When a self-localized hole in Bi<sub>4</sub>Cu<sub>3</sub>La<sub>3</sub> (space group #220) is calculated with r2SCAN+rVV10 (remark: no self-trapped carrier was found), the polaron self-trapping energy is 0.00 eV.
We ran DFT-HSE06 on SrPb3S4 (space group R-3m) and found that its calculated bandgap is 1.43 eV.
When trigonal Cr<sub>2</sub>NaK<sub>3</sub>O<sub>8</sub> is calculated with DFT-HSE06, the ε<sub>inf</sub> is 2.65, the refractive index is 1.63, the birefringence Δn is 0.015, the electronic zero-frequency reflectivity R(0) is 0.057 and the electronic polarizability α<sub>e</sub> is 18.6 Å³ per formula unit. As measured, it has a refractive index of 1.7361 (hexagonal, at 589 nm, along c).
We ran MS2 on Sn<sub>2</sub>Si<sub>2</sub>SbPAs<sub>2</sub> (space group #5) and found that its calculated bandgap is 0.00 eV.
We ran DD-RSH-CAM on B at the W position (B<sub>W</sub>) in 2H-tungsten(IV) selenide (remark: further charges may be stable) and found that its transition level ε(0/−) measured from the VBM is 0.64 eV and its transition level ε(0/−) measured down from the CBM is 0.88 eV.
When CaNb<sub>2</sub>O<sub>6</sub> (calcium metaniobate) (space group #12) is calculated with MS-B86bl, the volume is 14.3 Å³ per atom. In the lab, CaNb2O6 (Pbcn) shows a volume of 12.41 Å³/atom (diffraction).
We ran r2SCAN+rVV10 on InCaNaBr<sub>6</sub> (space group #163) and found that its electron effective mass is 0.72 m_e.
We ran HSE06 with spin–orbit coupling on electrons in the conduction band of MgAg<sub>2</sub>SiTe<sub>4</sub> (space group #121) and found that its Seebeck coefficient α for a doping density of 1e+18/cm³ at 300 K is -274 μV K⁻¹, its Seebeck coefficient α for a doping density of 1e+19/cm³ at 300 K is -132 μV K⁻¹, its Seebeck coefficient α for a doping density of 1e+20/cm³ at 300 K is -83 μV K⁻¹ and its Seebeck coefficient α for a doping density of 1e+21/cm³ at 300 K is -34 μV K⁻¹.
When CsSbTeO<sub>6</sub> (space group #74) is calculated with DFT-r2SCAN, the Bader volume averaged over Cs sites is 33.5 Å^3, the Bader volume averaged over Sb sites is 8.7 Å^3, the Bader volume averaged over Te sites is 8.3 Å^3 and the Bader volume averaged over O sites is 13.9 Å^3.
We ran DFT-r2SCAN on RhScO<sub>3</sub> (space group #62) and found that its hole mass along the a-axis is 1.8 m_e, its hole effective mass along c is 2.3 m_e and its hole effective mass along [010] is 3.4 m_e.
When YNi2Te3 (space group P21/m) is calculated with DFT-r2SCAN, the ρλ along the worst axis is 44.8 ×10⁻¹⁶ Ω m².
We ran DFT-r2SCAN on K<sub>2</sub>SiO<sub>3</sub> (potassium metasilicate) (space group #14) and found that its hull distance is 5 meV/atom, its E<sub>coh</sub> is 5.01 eV/atom and its theoretical density is 2.56 g/cm³. In the lab, K2SiO3 (orthorhombic) shows a density of 2.417 g/cm³.
When CuPdTiZr (space group #99) is calculated with DFT-r2SCAN, the mean Bader charge on zirconium atoms is 0.64 e, the mean Bader charge on titanium atoms is 0.99 e, the mean Bader charge on palladium atoms is -1.07 e and the mean Bader charge on copper atoms is -0.56 e.
When the (001) facet of Rb<sub>2</sub>CoCl<sub>4</sub> (rubidium tetrachlorocobaltate(II)) (space group #62) (Rb termination above 2 Cl, pattern: 1 of 2 that end so) is calculated with r2SCAN+U+rVV10, the scalar surface stress ½ Tr f (positive if tensile) is 0.0 N/m.
When MoSc<sub>2</sub>N<sub>4</sub> (space group #62) is calculated with DFT-r2SCAN, the volume is 13.0 Å³ per atom.
When AlRhWNb (space group #99) is calculated with OFR2, the volume is 15.3 Å³ per atom.